* L12 TiPd$_3$ (Pm$\bar{3}$m, #221), palladium-site platinum, 4.17% Pt-doped: SOGGA average DOS within approximately ±0.4 eV of the Fermi level 0.840 states/eV per atom
* GaAlSb2 (I-42d), temperature: 900, bands: hse06, carriers: electrons, doping: 19: strained cells' stresses (r2SCAN) input longitudinal modulus for the AMSET calculation 100 GPa
* rhombohedral lead plutonium chloride (PbPuCl$_6$) (R$\bar{3}$, #148): r2SCAN+U magnitude of m$_s$(Pu) with SOC 3.69 μ_B, total spin mag. moment incl. SO coupling 3.84 μB per formula unit
* monoclinic C$_2$H$_7$MnO$_8$P (P2$_1$/c, #14): r2SCAN+U+rVV10 maximum local spin magnetic moment μ$_{spin}$ within a sphere 4.18 μ_B, mean spin splitting ⟨ΔE$_s$⟩ of the filled bands (topmost 1 eV) 0.001 eV, average spin splitting in the lowest 1 eV of unoccupied states 0.011 eV, altermagnetic stabilisation energy, min E$_{other}$ − min E$_{AM}$ 0.0 meV per magnetic atom
* Fddd TiGe2(111) on C2/c GdNbO4(110), fit 2: r2SCAN+rVV10 shortest nearest-neighbor distance across the interface 1.92 angstrom, interface dipole 1.44 eV
* orthorhombic BeGaAsTe (Pmn2$_1$, #31): r2SCAN+rVV10 magnetic moment 0.00 μB/atom
* monoclinic strontium technetium oxide (SrTcO$_3$) (C2/m, #12), technetium-site indium, on 1 of 6 sublattice sites: r2SCAN+D3(BJ) (remark: doubtful: the cell isn't fully relaxed) substitution energy E$_{sub}$ 2.67 eV
* MgHg2CdSe4 (I-42m): DFT-r2SCAN Hg rms vibrational amplitude per axis at 0 K 4.9 pm, Hg rms vibrational amplitude per axis at 300 K 19.5 pm
* C15 uranium dialuminide: DFT-r2SCAN formation energy from the elements -0.27 eV atom⁻¹; vs experiment: formation enthalpy = -22.2 kcal/mol (298 K)
* monoclinic intermetallic ZrPt$_2$Cu$_2$ (C2/m, #12): DFT-r2SCAN unscreened Drude plasma frequency ħω_p 4.88 eV, lowest of the three principal unscreened plasma energies 3.99 eV, lowest volume plasmon energy E$_p$ 21.66 eV, opaque-surface solar absorptance α$_{sol}$ 44 %, visible light transmission (VLT) through a 10 nm film 20 %, spectral width of the hyperbolic regime 0.00 eV
* rhombohedral ordered LiTa$_{0.5}$Nb$_{0.5}$O$_3$ (R3, #146), lithium-site manganese, 3a site, fractional coordinates 0, 0, 0, growth limit where the defect forms most readily: r2SCAN with HSE06 band edges (remark: further charges may be stable) E$_{form}$ (E$_F$ at midgap) -1.77 eV
* tetragonal MgCd$_2$S$_2$Se (I$\bar{4}$m2, #119): DFT-PBEsol lowest optical-branch frequency at the BZ center (negative for an imaginary mode) 47.77 cm-1, average κ$_L$ at 300 K 6.690 W/(m·K), in-plane (⊥ c) lattice thermal conductivity at 300 K 7.425 W/(m·K), κ$_l$,avg (300 K, no isotope scattering) 6.854 W/(m·K)
* rhombohedral scandium indium oxide (ScIn$_5$O$_4$) (R$\bar{3}$m, #166): DFT-r2SCAN volumetric mass density 6.43 g cm⁻³, decomposition energy (negative if stable) 53 meV atom⁻¹, atomization energy per atom 4.42 eV atom⁻¹, total density of states (TDOS) at E$_F$ 0.16 per eV per atom
* tetragonal Ga$_2$Te$_5$ (digallium pentatelluride) (I4/m, #87), sheared by +3.6% between the [001] and [110] axes: DFT-r2SCAN theoretical direct band gap 1.365 eV; vs experiment: Ga2Te5 (I4/m): smallest direct gap = 1.36 eV (film, optical absorption corrected for scattering)
* V$_3$Si deposited on Si(001), with interfacial As: DFT-r2SCAN interfacial energy γ 1.10 J m-2
* tetragonal yttrium scandium tin oxide (Y$_2$Sc$_2$Sn$_2$O) (I4/mmm, #139): DFT-r2SCAN electric field gradient (EFG) V$_{zz}$ at yttrium nuclei 1.94 ×10²¹ V/m², asymmetry parameter η of the Y EFG tensor 0.00, electric field gradient (EFG) V$_{zz}$ at scandium nuclei -2.61 ×10²¹ V/m², asymmetry parameter η of the Sc EFG tensor 0.24, Sc NQCC (absolute value) 13.9 MHz, highest Sc NQR frequency 2.96 MHz
* hexagonal zirconium lead cadmium carbide (Zr$_4$PbCdC$_2$) (P$\bar{6}$m2, #187): DFT-r2SCAN formation energy from the elements -0.76 eV atom⁻¹
* SrCdPF (P4/nmm): DFT-r2SCAN mean atoms-in-molecules (AIM) basin volume for Sr 17.9 Å³, mean atoms-in-molecules (AIM) basin volume for Cd 18.9 Å³, mean atoms-in-molecules (AIM) basin volume for P 29.7 Å³, mean atoms-in-molecules (AIM) basin volume for F 14.5 Å³
* orthorhombic cesium magnesium chloride (Cs$_2$MgCl$_4$) (Pnma, #62): r2SCAN+rVV10 electric field gradient (EFG) V$_{zz}$ at magnesium nuclei 0.29 ×10²¹ V/m², asymmetry parameter η of the Mg EFG tensor 0.72, Mg NQCC (absolute value) 1.41 MHz, highest Mg NQR frequency 0.392 MHz
* orthorhombic Nb$_3$BP (Cmcm, #63): DFT-r2SCAN elastic stiffness C44 113 GPa, elastic stiffness C55 137 GPa, elastic stiffness C66 138 GPa
* orthorhombic indium tungstate: DFT-r2SCAN Fröhlich α (electrons) 8.37, ⟨ħω_LO⟩ 50 meV
* Ag6SnSb (P-6m2): PBEsol+D3 (remark: doubtful: it includes the strain energy of another functional's geometry) mixing enthalpy with respect to P63/mmc Ag$_3$Sn and P63/mmc Ag$_3$Sb -2.073 meV atom⁻¹
* hexagonal intermetallic Be$_5$Ti (P6/mmm, #191): SevenNet-l3i5 (machine-learned potential) (remark: without LO-TO splitting) maximum zone-center phonon frequency (no LO-TO splitting) 761 cm-1
* W2CoPt (I4/mmm): DFT-r2SCAN CIE L* 81, CIELAB a* (+ red, − green) 4, b* 0.00, C*$_{ab}$ 4